Calculated properties

With vdW-DF-C09, we obtain for β-GaS (space group P63/mmc) (+2.25% uniaxial strain along [0001]) a volume per atom of 21.9 A^3/atom. In experiments on unstrained GaS (P63/mmc), the volume is 21.57 Å³/atom (diffraction).
Calculations on HgCd$_{3}$Zn$_{4}$Te$_{8}$ (space group R3m) with MACE-MPA-0 (machine-learned potential) yield a volume per atom of 33.3 A^3/atom.
Calculations on MgHf3P4 (space group Pm-3m) with r²SCAN yield a volume per atom of 18.1 A^3/atom.
Calculations on Mn$_{2}$Si$_{3}$O$_{8}$ (space group P$\bar{4}$) with r²SCAN+U yield a volume per atom of 13.7 A^3/atom.